{"formula": "3R-MoSe2", "case": "-1% uniaxial strain parallel to [11-20]", "xc": "rVV10", "lowest zone-centre optic mode frequency (negative when imaginary) [1/cm]": 157.9}
{"formula": "Br2 Cl4 Tl2 W1", "sg": "C2/m, #12", "xc": "MS0", "calculated band gap [eV]": 0.00}
{"formula": "Cr1 I6 In1", "sg": "C2, #5", "xc": "r2SCAN+U+rVV10", "mean In Bader volume [Å³]": 17.4, "mean Cr Bader volume [Å³]": 11.7, "mean I Bader volume [Å³]": 44.4}
{"formula": "Fd-3m YPt2(100) on I41/a CaMoO4(001)", "xc": "r2SCAN+rVV10", "remark": "this method failed a lab check: work of separation", "work of separation (WoS) [J m-2]": 1.67}
{"formula": "In1 La5 Pd2", "sg": "I4/mcm, #140", "xc": "r2SCAN", "slope of ln(magnetic moment) vs. ln(volume)": 6.14, "hydrostatic bulk modulus [GPa]": 45.3}
{"formula": "Ga/ZnO(0001)", "xc": "r2SCAN", "specific interface energy γ_i [J m-2]": 0.28}
{"formula": "CuTaO3", "sg": "C2/m", "xc": "r2SCAN", "volume [Å³/atom]": 13.7}
{"formula": "Co1 Si2 Ta2", "sg": "Immm, #71", "xc": "r2SCAN", "volume [Å³/atom]": 13.8}
{"formula": "Sc2Se", "sg": "C2/m", "xc": "r2SCAN", "average interband contribution to Im(ε) in the 800–2500 nm range": 22}
{"formula": "Na3Sr2TaS6", "sg": "C2/m", "xc": "r2SCAN", "calculated lowest direct bandgap including spin-orbit interaction [eV]": 1.99}
{"formula": "C14 NbCo2", "sg": "P6_3/mmc, #194", "xc": "r2SCAN", "magnetic moment per atom [Bohr magnetons per atom]": 1.27}
{"formula": "F5 O1 V2", "sg": "P1, #1", "xc": "r2SCAN+U", "energy above the convex hull [meV atom⁻¹]": 0.0, "density [g/cm³]": 3.52}
{"formula": "Fe3Co", "sg": "Cmmm", "xc": "r2SCAN", "volume [Å³/atom]": 11.5}
{"formula": "anticotunnite Mg2Si", "case": "electrons as charge carriers", "xc": "r2SCAN + SOC", "remark": "The undoped crystal's own electrons and holes change the coefficient by 10 μV/K or more up to 10²⁰ per cm³ at 300 K, up to 10²¹ at 600 K and up to 10²¹ at 900 K, and the second set's often at heavier doping and lower temperature too. Those values, of which some even have their sign reversed, hang on the overlap, and on giving electrons and holes the same relaxation time. r2SCAN can close a real gap", "300 K Seebeck coefficient when doped to 1e+18 carriers per cubic centimeter [uV/K]": 7, "300 K Seebeck coefficient when doped to 1e+19 carriers per cubic centimeter [uV/K]": 7, "300 K Seebeck coefficient when doped to 1e+20 carriers per cubic centimeter [uV/K]": 5, "300 K Seebeck coefficient when doped to 1e+21 carriers per cubic centimeter [uV/K]": -14}
{"formula": "Cu3 Ni2 O6 Rh1", "sg": "C2/m, #12", "xc": "r2SCAN+U", "Ni atomic magnetic moment μ(Ni) [Bohr magnetons]": 1.54, "Rh atomic magnetic moment μ(Rh) [Bohr magnetons]": -0.48}
{"formula": "Ba1 S3 U1", "sg": "Pnma, #62", "xc": "r2SCAN+rVV10", "cohesive energy per atom [eV per atom]": 5.60, "density [g/cm³]": 5.58, "measured": "density 5.6 g/cm³ (GdFeO3 type, X-ray density, X-ray powder diffraction)"}
{"formula": "O3 Tl2", "sg": "R-3, #148", "xc": "r2SCAN", "volume [Å³/atom]": 15.0, "measured": "O3 Tl2 (Ia-3): volume 14.62 Å³/atom (diffraction)"}
{"formula": "Ca4 Cu3 P5 Zn2", "sg": "P6_3/mmc, #194", "case": "electrons as charge carriers", "xc": "HSE06 + SOC", "300 K Seebeck coefficient when doped to 1e+18 carriers per cubic centimeter [uV/K]": -578, "300 K Seebeck coefficient when doped to 1e+19 carriers per cubic centimeter [uV/K]": -380, "300 K Seebeck coefficient when doped to 1e+20 carriers per cubic centimeter [uV/K]": -191, "300 K Seebeck coefficient when doped to 1e+21 carriers per cubic centimeter [uV/K]": -65}
{"formula": "ZnSiAsP", "sg": "I-42d, #122", "case": "statistically disordered mixed crystal", "xc": "HSE06", "bandgap calculated with spin–orbit coupling (SOC) [eV]": 1.75, "calculated band gap bowing parameter [eV]": 0.39}
{"formula": "SrAg2SiSe4", "sg": "I222", "xc": "r2SCAN+rVV10", "shear modulus μ [GPa]": 17.1, "Young's modulus of elasticity [GPa]": 45.7, "negative ratio of transverse to axial strain": 0.34, "density [g/cm³]": 5.47, "hydrostatic bulk modulus [GPa]": 43.6, "universal anisotropy index A^U": 0.56}
{"formula": "Br2 C3 O3 Ru1", "sg": "C2/m, #12", "xc": "r2SCAN+rVV10", "energy above the convex hull [meV atom⁻¹]": 48, "cohesive energy per atom [eV per atom]": 5.36, "density [g/cm³]": 3.37}
{"formula": "Al1 C2 Hf1", "sg": "P4/mmm, #123", "xc": "BEEF-vdW", "lowest zone-centre optic mode frequency (negative when imaginary) [1/cm]": 168.8}
{"formula": "Cl6 Cu2 K1 Sr1", "sg": "P-1, #2", "xc": "r2SCAN", "magnetic Curie temperature [K]": 13, "mean-field ordering temperature [K]": 18, "T_CW [K]": 18, "bandwidth of the spin-wave dispersion [meV]": 32}
{"formula": "Ca4 In1 P2 Sn1", "sg": "Amm2, #38", "xc": "r2SCAN+rVV10", "partial DOS of Ca 3d states at E_F per eV and Ca atom": 0.12, "partial DOS of In 5s states at E_F per eV and In atom": 0.10, "partial DOS of In 5p states at E_F per eV and In atom": 0.49, "partial DOS of Sn 5s states at E_F per eV and Sn atom": 0.033, "partial DOS of Sn 5p states at E_F per eV and Sn atom": 0.62, "partial DOS of P 3p states at E_F per eV and P atom": 0.16}
{"formula": "ordered BeHg0.5Zn1.5Te3", "sg": "Cm, #8", "case": "S_Te (site 6 of 6), 1 of 18 replaced", "xc": "PET-MAD-S 1.6+D3(BJ) (machine-learned potential)", "substitution energy E_sub [eV]": -0.71}
{"formula": "Hf2 N2 S1", "sg": "Immm, #71", "case": "N_i", "xc": "r2SCAN with HSE06 band edges", "(0/−) acceptor level above the valence band [eV]": 1.02, "(0/−) acceptor level below the conduction band [eV]": 2.18, "(−/3−) transition level above the valence band [eV]": 2.89, "(−/3−) transition level below the conduction band [eV]": 0.32}
{"formula": "Ag1 Nb1 Rb2 S4", "sg": "Fddd, #70", "case": "(010) facet, top layer 2 S, then Rb2AgNb", "xc": "r2SCAN+rVV10", "occupied surface-state energy relative to the VBM [eV]": 0.55, "empty surface state depth below E_C [eV]": 0.11, "directionally averaged tensile surface stress [N/m]": -0.2}
{"formula": "β-Si3N4", "case": "Al_Si-V_N complex", "xc": "HSE06", "(2+/0) transition level above the valence band [eV]": 0.95, "(2+/0) transition level below the conduction band [eV]": 4.82, "(0/−) acceptor level above the valence band [eV]": 3.57, "(0/−) acceptor level below the conduction band [eV]": 2.21, "(−/2−) double acceptor level above the valence band [eV]": 3.92, "(−/2−) double acceptor level below the conduction band [eV]": 1.85}
{"formula": "Al1 I3 O9", "sg": "P6_3, #173", "case": "at a temperature of 600 K", "xc": "r2SCAN", "frequency at which the normalised accumulated lattice thermal conductivity reaches 50% [1/cm]": 39, "frequency at which the normalised accumulated lattice thermal conductivity reaches 90% [1/cm]": 106}
{"formula": "Gd2 O3", "sg": "R-3c, #167", "case": "at a temperature of 300 K", "xc": "r2SCAN", "frequency at which the normalised accumulated lattice thermal conductivity reaches 50% [1/cm]": 50, "frequency at which the normalised accumulated lattice thermal conductivity reaches 90% [1/cm]": 139}
{"formula": "B7 F1 Mn3 O13", "sg": "R3c, #161", "case": "at a temperature of 600 K", "xc": "r2SCAN+U", "lattice contribution to the thermal conductivity parallel to a [W/(m·K)]": 4.6, "phonon thermal conductivity along b [W/(m·K)]": 4.6, "lattice thermal conductivity along the c axis [W/(m·K)]": 5.4}
{"formula": "ordered Mg0.25Cd0.75Se", "sg": "P-43m, #215", "case": "V_Mg", "xc": "r2SCAN+rVV10 with HSE06 band edges", "E_ZPL (electron capture, initial charge -1) [eV]": 0.83, "lattice reorganization energy λ (e⁻ capture, initial q = -1) [eV]": 0.61, "⟨ħω⟩ (e⁻ capture, initial q = -1) [meV]": 13, "lower bound on the electron–phonon coupling strength (Huang–Rhys S) for electron capture at defect charge -1": 48.5, "classical energy barrier to non-radiative electron capture by the defect in charge state -1 [eV]": 0.02}